Simulation summary

vdW-DF3-opt1 predicts that orthorhombic ruthenium diboride (-0.5% biaxial strain in the (100) plane) has a volume per atom of 8.9 Å³ per atom. In the lab, unstrained RuB2 (Pmmn) shows a volume of 8.97 Å³/atom (diffraction).
GGA-PBEsol predicts that ordered ScAs0.5Sb0.5 (space group R-3m, rhombohedral) has a volume per atom of 22.1 Å³ per atom.
SevenNet-l3i5 (machine-learned potential) predicts that PtAgF6 (space group P-31c) has a volume per atom of 14.9 Å³ per atom.
GGA-PBEsol gives FeCo2Zn (space group Fm-3m, cubic) a volume per atom of 11.0 Å³ per atom.
PET-OMat-S (machine-learned potential) predicts that kesterite-type copper zinc silicon sulfide has a volume per atom of 18.3 Å³ per atom. When Cu2ZnSiS4 (Pmn21) is measured, the volume is 18.26 Å³/atom (296 K, diffraction).
r2SCAN+U predicts that NaCe3Br8 (space group R-3m, rhombohedral) has a volume per atom of 36.2 Å³ per atom.
PET-OMat-S+D3(BJ) (machine-learned potential) predicts that C9H5N (space group P-1, triclinic) (at 1.5 GPa) has a volume per atom of 9.9 Å³ per atom. Experimentally, C9H5N (P-1) at ambient pressure has a volume of 11.28 Å³/atom (120 K, diffraction).
r²SCAN predicts that Mn3Pd6Bi (space group C2/m, monoclinic) has a volume per atom of 15.9 Å³ per atom.
r²SCAN gives AuGe5Te4 (space group R-3m, rhombohedral) a volume per atom of 24.7 Å³ per atom.
r²SCAN predicts that SrCu2Ga (space group Pmmn) has a volume per atom of 20.6 Å³ per atom. Experimentally, SrCu2Ga (R-3m) has a volume of 20.96 Å³/atom (diffraction).
r2SCAN+rVV10 predicts that CrPSe2S2 (space group C2/m, monoclinic) has a volume per atom of 21.9 Å³ per atom.
PET-OMat-S (machine-learned potential) gives SrPt5 (space group P6/mmm) a volume per atom of 19.1 Å³ per atom. When it is measured, the volume is 18.35 Å³/atom (diffraction).